Computed values

orthorhombic V₇Tc₇Ni₃Al₄B₁₄ [Amm2]
functional: DFT (r2SCAN)
formation energy from the elements: -0.68 eV atom⁻¹

cubic Y₂Cu₆B [Fm-3m]
functional: r²SCAN+rVV10
formation energy from the elements: 0.04 eV atom⁻¹

triclinic TaTe₂Br₆ [P-1]
functional: r²SCAN+rVV10
compression modulus: 14 GPa

cubic CaCu₄Ge [F-43m]
functional: DFT (r2SCAN)
E_hull: 135 meV per atom
energy of cohesion: 3.71 eV atom⁻¹
density: 6.93 g/cm^3

cubic Co₃Zn [Pm-3m]
functional: DFT (r2SCAN)
theoretical E_gap: 0.00 eV

Mn₂AlB₂ MAB phase [Cmmm]
functional: hybrid DFT (HSE06)
theoretical E_gap: 0.00 eV
experiment: band gap = 0 eV (metallic, no gap)

monoclinic Y₂TiVO₆ [P2₁/c]
functional: r²SCAN+U
me* (DOS): 2.1 m_0
effective density of states for electrons at T = 300 K: 7.8e+19 per cm³
energy difference from the first conduction band to the next with the same spin: 0.18 eV
effective mass (holes): 5.7 m_0
hole density-of-states effective mass: 9.6 m_0
effective density of states in the valence band at 300 K: 7.4e+20 per cm³

tetragonal ordered Al₂CSe₀.₅S₀.₅ [I-4], nitrogen at the sulfur position, in the growth that favours it most
functional: r²SCAN with HSE06 band edges
remark: further charges may be stable
defect formation energy at the valence band maximum (q = 0): 3.36 eV
defect formation energy at the valence band maximum (q = -1): 3.83 eV